HSE06 hybrid DFT gives Cu₂NiIn (P4/mmm) a C13 of 95.72 GPa, a C33 of 165.5 GPa, a C44 of 56.95 GPa, a ν_VRH of 0.337, a speed of sound (longitudinal, polycrystalline) of 4.527 km s⁻¹ and a polycrystalline transverse sound velocity of 2.245 km s⁻¹.
GGA-PBEsol predicts that GaAl₂As₂Sb (I4̄m2) has a C13 of 47.29 GPa, a C33 of 97.05 GPa, a C44 of 44.54 GPa, a ν_VRH of 0.265, an empirical-model Hv of 5.367 GPa and a speed of sound (longitudinal, polycrystalline) of 5.029 km s⁻¹.
HSE06+D3(BJ) gives HfOHI (R3̄m) a C13 of 15.54 GPa, a C33 of 81.83 GPa, a C44 of 14.93 GPa and a ν_VRH of 0.269.
GGA-PBEsol predicts that BaMg₂Sb₂O₈ (R3̄) has a C13 of 29.42 GPa, a C33 of 36.63 GPa, a C44 of 34.67 GPa, a ν_VRH of 0.235, a speed of sound (longitudinal, polycrystalline) of 4.269 km s⁻¹ and a polycrystalline transverse sound velocity of 2.514 km s⁻¹.
BEEF-vdW predicts that CuTlO₂ (P4̄m2) has a C13 of 74.61 GPa, a C33 of 61.71 GPa, a C44 of 2.46 GPa and a ν_VRH of 0.452.
HSE06 hybrid DFT gives PtPdAuGa (P4mm) a C13 of 153.9 GPa, a C33 of 213.4 GPa, a C44 of 64.05 GPa, a ν_VRH of 0.374, a speed of sound (longitudinal, polycrystalline) of 3.947 km s⁻¹ and a polycrystalline transverse sound velocity of 1.770 km s⁻¹.
rev-vdW-DF2 gives Sr₂TeI₂ (P3̄m1) a C13 of 10.47 GPa, a C33 of 20.57 GPa, a C44 of 7.48 GPa, a median energy of optical transitions of 5.771 eV and a ν_VRH of 0.274.
DFT-LDA gives BaPbSO₆ (P312) a C13 of 58.65 GPa, a C33 of 119.5 GPa, a C44 of 37.92 GPa, a ν_VRH of 0.339, a speed of sound (longitudinal, polycrystalline) of 4.994 km s⁻¹ and a polycrystalline transverse sound velocity of 2.462 km s⁻¹.
GGA-PBEsol gives Sr2SeH2 (P-3m1) a C13 of 26.48 GPa, a C33 of 77.89 GPa, a C44 of 29.89 GPa, a ν_VRH of 0.234, a speed of sound (longitudinal, polycrystalline) of 4.387 km s⁻¹ and a polycrystalline transverse sound velocity of 2.586 km s⁻¹.
GGA-PBEsol predicts that Mg₂SnGeN₄ (I4̄) has a C13 of 121.8 GPa, a C33 of 176.6 GPa, a C44 of 111.8 GPa, a ν_VRH of 0.290, a speed of sound (longitudinal, polycrystalline) of 6.971 km s⁻¹ and a polycrystalline transverse sound velocity of 3.791 km s⁻¹.
r2SCAN meta-GGA gives MgCdHg₂S₄ (R3m) a C13 of 41.64 GPa, a C33 of 92.16 GPa, a C44 of 14.49 GPa, a ν_VRH of 0.371, a speed of sound (longitudinal, polycrystalline) of 3.824 km s⁻¹ and a polycrystalline transverse sound velocity of 1.733 km s⁻¹.
GGA-PBEsol predicts that Ba₂MgCu (R3m) has a C13 of 7.42 GPa, a C33 of 16.26 GPa, a C44 of 5.63 GPa, an intraband plasma frequency ω_p (isotropic average) of 3.161 eV, an ab-plane unscreened plasma frequency of 3.435 eV and an ω_p ∥ c of 2.526 eV.
GGA-PBEsol gives B₅As₂P₃ (R3m) a C13 of 42.94 GPa, a C33 of 386.6 GPa, a C44 of 135.4 GPa, a ν_VRH of 0.142, an empirical-model Hv of 22.27 GPa and a speed of sound (longitudinal, polycrystalline) of 9.410 km s⁻¹.
GGA-PBEsol gives Au₃Pd (I4/mmm) a C13 of 177.1 GPa, a C33 of 205.7 GPa, a C44 of 60.63 GPa, a ν_VRH of 0.417, a speed of sound (longitudinal, polycrystalline) of 3.563 km s⁻¹ and a polycrystalline transverse sound velocity of 1.344 km s⁻¹.
GGA-PBEsol predicts that Zr₃Pt₃Ge₂C (I4̄m2) has a C13 of 145.7 GPa, a C33 of 197.4 GPa, a C44 of 33.85 GPa, a ν_VRH of 0.398, a speed of sound (longitudinal, polycrystalline) of 4.504 km s⁻¹ and a polycrystalline transverse sound velocity of 1.857 km s⁻¹.
HSE06 hybrid DFT predicts that TaCoRh₂ (P4/mmm) has a C13 of 209.7 GPa, a C33 of 469.4 GPa, a C44 of 198.2 GPa, a ν_VRH of 0.256, a speed of sound (longitudinal, polycrystalline) of 6.082 km s⁻¹ and a polycrystalline transverse sound velocity of 3.482 km s⁻¹.
GGA-PBEsol gives CeCuSi (P6₃/mmc) a C13 of 73.72 GPa, a C33 of 107.9 GPa, a C44 of 59.45 GPa, a maximum site-projected spin moment of 0.598 μ_B, a ν_VRH of 0.269 and a speed of sound (longitudinal, polycrystalline) of 4.961 km s⁻¹. Experimentally, it has an ordered moment of 1.25 μB (polycrystal, for Ce, 2.5 K, neutron powder diffraction).